DFT results

[Boltzmann equation in PET-MAD, on a structure that the potential relaxed and DFT didn't] monoclinic K₂TeO₄ (C2/c, no. 15), temperature: 300: share of the lattice thermal conductivity that is tunnelling between modes at 300 K by the Boltzmann equation in a learned potential = 10 %, share of the heat-carrying phonons' scattering that is by four-phonon collisions at 300 K by the Boltzmann equation in a learned potential = 8 %, free path beyond which half of the heat is carried at 300 K by the Boltzmann equation in a learned potential = 16.0 nm
[r²SCAN] tetragonal KLaVO₄ (P4/nmm, no. 129): density = 5.02 g/cm³, energy above competing phases = 29 meV/atom, cohesive energy = 5.94 eV/atom
[PET-MAD-S 1.6 (machine-learned potential)] TaNbMo2 (Fm-3m): lowest optical phonon at the zone centre (negative if imaginary) = 161.8 cm⁻¹
[r²SCAN] orthorhombic Mo₂O₅ (Cmmm, no. 65): volume = 13 Å³ per atom
[PW91] rock-salt TiC, uniaxial ε_[111] = -1.5%, ε_⊥ = 0: density of states within about 0.2 eV of the Fermi level = 0.145 states/eV per atom
[r²SCAN] AlB2-type VB2 (P6/mmm): resistivity from phonons at 300 K (in the basal plane) = 9.312 μΩ cm, resistivity from phonons at 300 K (along c) = 6.520 μΩ cm, electron-phonon coupling constant λ = 0.319, electrons' mean free path at 300 K = 9.424 nm [experiment: resistivity = 13 μΩ cm (295 K, handbook value)]
[r²SCAN] orthorhombic La₃Pt₂Sn₃ (Cmcm, no. 63): net moment = 0.1 μB per atom
[PBEsol] Si: silicon with 1 B added and 3 Si removed, structure 76d9ac: energy from the start = -1.61 eV
[r²SCAN] monoclinic LiBeBO₃ (Cc, no. 9): volume = 8 Å³ per atom [experiment: LiBeBO3 (P-1): volume = 8.54 Å³/atom (293 K, diffraction)]
[r²SCAN] rhombohedral Rb₃Cl₂ (R3̄m, no. 166), wavelength: 532, thickness: 10: redness a* = -19, yellowness b* = 60, chroma C* = 63, share of sunlight that a flat surface absorbs = 67 %, transmittance of daylight through a film 10 nm thick = 91 %, width of the hyperbolic range of photon energy = 1.24 eV
[r²SCAN] cubic CsFe₄Sb₁₂ (Im3̄, no. 204): density = 7.43 g/cm³, energy above competing phases = 82 meV/atom, cohesive energy = 2.93 eV/atom, states at Fermi level = 0.35 per eV per atom
[r²SCAN] WReRh (Ama2): density = 17.76 g/cm³, energy above competing phases = 155 meV/atom, cohesive energy = 6.99 eV/atom, states at Fermi level = 0.86 per eV per atom
[GGA-PBE] monoclinic NaAgN₂O₄ (Cm, no. 8): shear modulus (Hill average) = 6.97 GPa, Young's modulus (Hill average) = 17.90 GPa, Poisson's ratio (Hill average) = 0.284
[r²SCAN] tetragonal WTaCuAl₅ (P4/mmm, no. 123): lowest optical phonon at the zone centre (negative if imaginary) = 40.87 cm⁻¹
[PW91] cubic Au (Fm3̄m, no. 225), biaxial ε_∥ = -1%, (001) plane: resistivity times mean free path, ρλ (in the basal plane) = 8.723 10⁻¹⁶ Ω m², resistivity times mean free path, ρλ (along c) = 8.614 10⁻¹⁶ Ω m², mean in-plane stress, positive in tension = -0.397 GPa
[GGA-PBEsol] rhombohedral ScInN₂ (R3̄m, no. 166), biaxial ε_∥ = +1.2%, (101̄0) plane: shear modulus (Hill average) = 102.5 GPa, Young's modulus (Hill average) = 258.8 GPa, energy relative to the unstrained cell = 4.067 meV/atom, mean in-plane stress, positive in tension = 4.545 GPa, Poisson's ratio (Hill average) = 0.262
[GGA-PBEsol] Na2HgO2 (I4/mmm): energy of formation = -1.1 eV per atom
[r²SCAN+rVV10] orthorhombic Cs₂GeBrCl₃ (Aem2, no. 39): energy of formation = -1.7 eV per atom
[r²SCAN] trigonal KPdO₂(NO₃) (P3, no. 143): density = 3.50 g/cm³, energy above competing phases = 31 meV/atom, cohesive energy = 3.79 eV/atom, states at Fermi level = 0.26 per eV per atom
[r²SCAN+rVV10] triclinic Bi₂MnO₃F₃ (P1̄, no. 2) (remark: the magnetic order is undecided): largest atomic moment = 3.41 μB, magnetisation = 0.39 T, lead of parallel spins over the best other order = 0.0 meV per magnetic atom
[r²SCAN+rVV10] orthorhombic NbNBr₂ (Imm2, no. 44): density-of-states mass of the electrons = 3.51 mₑ, electron mass in the lightest direction = 0.43 mₑ, electron mass in the heaviest direction = 10.35 mₑ, electrons' distance to the next band at their edge = 2.89 eV, density-of-states mass of the holes = 2.34 mₑ, hole mass in the lightest direction = 0.18 mₑ
[r²SCAN+U] trigonal Ba₂MnTcO₆ (P3̄m1, no. 164): density = 6.04 g/cm³
[GGA-PBEsol] hexagonal Nb₂AsP (P6̄m2, no. 187): density of states within about 0.2 eV of the Fermi level = 0.224 states/eV per atom, mean Fermi velocity = 3.127 10⁵ m/s, shear modulus (Hill average) = 114.7 GPa, Young's modulus (Hill average) = 285.4 GPa, elastic constant C11 = 263.0 GPa, elastic constant C12 = 107.6 GPa
[GGA-PBEsol] AuAg3 (P63/mmc): lattice constant a = 5.736 Å, lattice constant c = 4.700 Å, density = 12.91 g/cm³, mean distance to the nearest neighbour = 2.866 Å, shortest distance between two atoms = 2.866 Å
[r²SCAN+rVV10] rhombohedral TlPrHgTe₃ (R3m, no. 160): density = 7.17 g/cm³
[G0W0@r²SCAN] tetragonal Na₂ZnSnS₄: least direct gap by G0W0 from r2SCAN = 3.72 eV, excess of the least direct gap over the band gap by G0W0 from r2SCAN = 0.00 eV [experiment: band gap = 3.1 eV (tetragonal)]
[PET-OMAD-S (machine-learned potential)] epsilon-ZrH2 (I4/mmm), at 5 GPa (remark: without LO-TO splitting): top optical phonon = 1298 cm⁻¹
[r²SCAN] monoclinic LiSi₂BO₆ (C2, no. 5): net moment = 0.0 μB per atom
[GGA-PBE] tetragonal GaAlP₂ (P4̄m2, no. 115) (remark: doubtful: the result may have an error that comes from the set-up or the analysis): lowest optical phonon at the zone centre (negative if imaginary) = 40.21 cm⁻¹
[an optimally tuned hybrid (PBE-based, with a spin-orbit correction)] Ba3P14 (C2): calculated excess of the least direct gap over the band gap, by the optimally tuned hybrid = 0.00 eV
[r²SCAN] ZrNiP8 (P-31c): net moment = 0.0 μB per atom
[GGA-PBEsol] NbSiC2 (P3m1): lowest optical phonon at the zone centre (negative if imaginary) = 142.9 cm⁻¹